Computed values

* ScRu (Pm-3m), on the lattice of ScAg: DFT (PBEsol) electronic density of states near the Fermi level (within about 0.2 eV) 1.193 states/eV per atom, mean carrier speed at the Fermi energy 4.339 10⁵ m/s
* L12 TiIr3: r2SCAN meta-GGA ρ(300 K) 13 μΩ cm
* β-MgMoO4: r2SCAN meta-GGA electron self-trapping energy 0.89 eV, electron polaron level depth (E_CBM − ε_pol) 2.03 eV, energy level below the CBM of an electron self-trapped on Mo 2.03 eV
* tetragonal SrZrNi4Si4 (P4mm): r2SCAN meta-GGA (remark: doubtful: it includes the strain energy of another functional's geometry) E_f -0.7 eV/atom
* monoclinic RbTlPt3Se4 (Cm): r2SCAN+rVV10 average volume per atom 26 A^3/atom
* α-LiIO3: r2SCAN meta-GGA E_f -1.0 eV/atom; vs experimental value: formation enthalpy -503 kJ/mol, or -1.04 eV/atom (298 K)
* cubic Na2MgRuH6 (Fm-3m): r2SCAN meta-GGA theoretical density 3.09 g/cm3, formation energy with respect to competing phases 61 meV per atom, crystal binding energy relative to isolated atoms 2.73 eV/atom
* ScCu2In (Fm-3m), on the lattice of TiCu2In: DFT-LDA bulk modulus K 169 GPa
* Al2Cu (P-3m1), neutral Al vacancy, under +2% of biaxial strain in the (0001) plane ({111} on the underlying cubic axes), 27-atom cell, Al-rich: DFT (PBE) (remark: doubtful: it includes the strain energy of another functional's geometry) defect formation energy 1.3 eV
* monoclinic SiClF3 (P2_1): r2SCAN+rVV10 lattice energy U_L 39.4 kJ mol⁻¹, lattice energy E_latt excluding the dispersion term 15.1 kJ mol⁻¹
* LaCuO3 (R-3c): r2SCAN meta-GGA maximum local moment m_max 0.71 μB, saturation magnetic polarisation J_s 0.00 T, energy of the lowest non-ferromagnetic order relative to the ferromagnetic state -90 meV per magnetic atom
* K2Te (Fm-3m), +2% uniaxial strain along [001]: r2SCAN meta-GGA theoretical density 2.471 g/cm3, avg. NN distance r_NN 3.555 angstrom, d_min(K–first shell) 3.555 angstrom, longest K–X distance (X = first-shell neighbor) 3.555 angstrom, average lateral strain -0.559 %; vs experimental value: unstrained K2Te (fluorite, Fm-3m): density 2.51 g/cm³ (X-ray)
* orthorhombic Rb2MnCl4 (Pbam): r2SCAN meta-GGA theoretical density 2.92 g/cm3, formation energy with respect to competing phases 53 meV per atom, crystal binding energy relative to isolated atoms 3.38 eV/atom; vs experimental value: Rb2MnCl4 (K2NiF4 type, I4/mmm): density 2.96 g/cm³ (pycnometry)
* rhombohedral Mo(OH)3 (R3c): r2SCAN+U+rVV10 maximum local moment m_max 1.78 μB, saturation magnetic polarisation J_s 0.00 T, energy of the lowest non-ferromagnetic order relative to the ferromagnetic state -4 meV per magnetic atom
* tetragonal ScNbO4 (I4_1/a): r2SCAN meta-GGA average volume per atom 11 A^3/atom
* monoclinic Ac3GaO6 (P2_1/c): r2SCAN meta-GGA electron effective mass 0.34 m_e
* cubic LiMnF3 (Pm-3m): r2SCAN+U maximum local moment m_max 4.63 μB, saturation magnetic polarisation J_s 0.00 T, energy of the lowest non-ferromagnetic order relative to the ferromagnetic state -5 meV per magnetic atom
* trigonal YZnPS (P3m1), temperature: 300: Boltzmann equation in r2SCAN lattice thermal conductivity (κ_xx + κ_yy + κ_zz)/3 at 300 K in r2SCAN 8.3 W m-1 K-1, smallest principal value of the lattice thermal conductivity tensor at 300 K from the Boltzmann transport equation with r²SCAN 7.53 W m-1 K-1, lattice thermal conductivity anisotropy ratio κ_max/κ_min at 300 K (BTE, r2SCAN) 1.14, mean fractional phonon linewidth at T = 300 K from r²SCAN Boltzmann transport calculations 1.8 %, relative coherence contribution to the lattice thermal conductivity at 300 K (BTE, r2SCAN) 1 %
* tetragonal GaAl2BN4 (I-42m), +1.6% isotropic strain within the (100) plane: DFT (PBEsol) average volume per atom 10 A^3/atom
* 20% GaSe-alloyed InSe:Cd (N_Cd = 10^17.6 cm⁻³, T_growth = 650 °C, anion share = 0.78): VASP (PBEsol with hybrid band edges) (remark: in holes, at the solubility limit) log10 doping limit (cm⁻³) 15.96
* ZnTe (F-43m), -0.5% biaxial strain in the (110) plane: MACE-MPA-0 (machine-learned potential) average volume per atom 30 A^3/atom; vs experimental value: unstrained ZnTe (F-43m): volume 28.22 Å³/atom (diffraction)
* tetragonal MoCoNiCu (I-4m2): r2SCAN meta-GGA bulk resistivity × MFP, basal plane 6.917 10⁻¹⁶ Ω m², out-of-plane (c-axis) ρλ product 34.97 10⁻¹⁶ Ω m²
* CoCrO(PO4) (C2/c): r2SCANh E_f -2.3 eV/atom
* cubic LaPt3B (Pm-3m): r2SCAN+rVV10 net magnetic moment μ 0.0 μB/atom